When trigonal Br2 I4 Sn3 [P-3m1] (at 4 GPa) is calculated with r2SCAN0, the calculated smallest direct gap is 2.613 eV.

We ran evGW0@r2SCAN on chalcopyrite ZnSiP2 [I-42d] (-1.6% biaxial strain in the (110) plane) and found that its calculated smallest direct gap is 1.862 eV. Experiment gives unstrained ZnSiP2 (chalcopyrite, I-42d) a smallest direct gap of 2.96 eV (298 K, at Gamma).

We ran HSE on rhombohedral C1 Ge8 Sn1(11-20) surface [R3m] (3.9 Å thick layer) (remark: doubtful) and found that its calculated smallest direct gap is 0.305 eV.

When orthorhombic At1 Br2 F1 [Cmc2$_1$] is calculated with HISS+SOC, the calculated smallest direct gap is 2.859 eV and the hole mass (harmonic mean over directions) is 2.873 m_e.

When HgBe3S3Se [Pmm2] is calculated with HSE, the calculated smallest direct gap is 2.879 eV.

We ran HSE06+D3 on a two-dimensional structure of monoclinic I2 S2 Ti1 [C2/m] (layer count 1) and found that its calculated smallest direct gap is 1.875 eV.

When rhombohedral ordered Na$_{0.5}$Cs$_{0.5}$SrCl$_3$ [R3] is calculated with DD-RSH-CAM, the calculated smallest direct gap is 8.746 eV.

When rhombohedral Pb3 S3 Se2 Zn2 [R-3m] is calculated with HSE, the calculated smallest direct gap is 1.023 eV and the median energy of the optical transitions is 3.670 eV.

We ran GGA-PBEsol on Al2AsSb [I-42d] (-1.2% biaxial strain in the (001) plane) and found that its calculated smallest direct gap is 1.227 eV.

We ran WC on tetragonal Al2 Ge1 Se1 [I-42d] (at 4 GPa) and found that its calculated smallest direct gap is 1.203 eV.

We ran ωB97X on C24H15F6O8PSe8 [P-1] (on the lattice of C24H15F6O8PS8) (remark: doubtful) and found that its calculated smallest direct gap is 3.359 eV.

When monoclinic Cu2 S1 Se3 Sn1 Zn1 [Cm] (fixed Cu$_2$CdSnSe$_3$S cell) is calculated with HSE, the calculated smallest direct gap is 0.690 eV. Experiment gives Cu2ZnSn(S0.25Se0.75)4 (alloy, kesterite, I-4) an optical gap of 1.1 eV (film, solar cell absorber, S/(S+Se) ratio by EDS, external quantum efficiency).

We ran B1WC on SiGe3N4O2 [P1] (+1.5% biaxial strain in the (001) plane) and found that its calculated smallest direct gap is 4.651 eV.

We ran r²SCAN on tetragonal N1 Nb1 O2 Sr1 [I4cm] (-0.5% [110] uniaxial strain) and found that its calculated smallest direct gap is 1.943 eV. Measurements on unstrained N1 Nb1 O2 Sr1 (alloy, I4/mcm) find a band gap of 1.9 eV (optical absorption edge).

When epsilon-Bi$_2$O$_3$ ((100) biaxial strain, ε = -1.5%) is calculated with HSE, the calculated smallest direct gap is 3.095 eV, the energy relative to the unstrained cell is 2.313 meV/atom and the mean in-plane stress, positive in tension is -1.323 GPa. Measurements on unstrained Bi2O3 (β, tetragonal, P-421c) find a band gap of 2.58 eV.

We ran LDA on tetragonal Al2 Ga1 N3 [I-4m2] and found that its calculated smallest direct gap is 3.389 eV. Experiment gives Al2 Ga1 N3 (alloy, P63mc) a band gap of 4.87 eV (film, optical transmittance and reflectance).

We ran rMS-RPBEl on a two-dimensional structure of monoclinic ordered PtS$_{0.5}$Se$_{1.5}$ [P2$_1$/m] (2L) and found that its calculated smallest direct gap is 1.006 eV.

When rhombohedral Br6 Na2 Pd1 [R-3] is calculated with GGA-PBEsol, the calculated smallest direct gap is 1.130 eV.

We ran r²SCAN on trigonal Cs1 In1 Mo2 O8 [P-3m1] (under uniaxial strain of +2.4% in the [11-20] direction, other dimensions fixed) and found that its calculated smallest direct gap is 4.564 eV.

When K2PtCl6 [P4/mnc] is calculated with HSE06@PBE, the calculated smallest direct gap is 3.175 eV.

When monoclinic B1 Br1 Cl1 I1 [P2$_1$/m] is calculated with evGW0@r2SCAN, the calculated smallest direct gap is 6.900 eV.

When SrSi2-type BaSi$_2$ ((001) biaxial strain, ε = +1.2%) is calculated with GW (G₀W₀@r2SCAN) (remark: doubtful), the calculated smallest direct gap is 0.347 eV. As measured, BaSi2 (Pnma) has a smallest direct gap of 1.39 eV (film, 500 nm, 295 K, direct absorption edge from photocurrent spectrum).

When rhombohedral ordered Cd$_{0.5}$Zn$_{0.5}$S$_{0.75}$Te$_{0.25}$ [R3m] is calculated with HSE, the calculated smallest direct gap is 0.501 eV.

When CO2-III [Cmce] (+1.2% uniaxial strain along [100]) is calculated with DD-r2SCANH, the calculated smallest direct gap is 12.35 eV.

We ran HSE on M-fergusonite LuNbO$_4$ (under uniaxial strain of +2.4% in the [100] direction, other dimensions fixed) and found that its calculated smallest direct gap is 5.314 eV.

We ran GGA-PBEsol on Cs2PtF4Cl2 [I4/mmm] (+1% uniaxial strain along [001]) and found that its calculated smallest direct gap is 2.041 eV.

When monoclinic As1 Cl2 F1 O1 [P2$_1$/c] (fixed POFCl$_2$ cell) is calculated with HSE06+D3(BJ), the calculated smallest direct gap is 4.863 eV.

When tetragonal ordered Ge$_{0.25}$Si$_{0.75}$ [P-4m2] (+1.6% [100] uniaxial strain) is calculated with GFN1-xTB (tight binding), the calculated smallest direct gap is 0.330 eV.

We ran HSE on trigonal Ag2 Bi1 P1 Sr2(11-20) surface [P3m1] (6.9 Å thick layer) and found that its calculated smallest direct gap is 1.552 eV.

We ran rVV10 on orthorhombic C3 S2 [Cmce] and found that its calculated smallest direct gap is 1.663 eV.

We ran SCAN on tetragonal As1 Co2 Ga1 Nb2 [I-42d] and found that its calculated smallest direct gap is 0.956 eV.

We ran HLE16 on rhombohedral ordered Ga$_{0.5}$Al$_{0.5}$N [R3m] and found that its calculated smallest direct gap is 3.459 eV.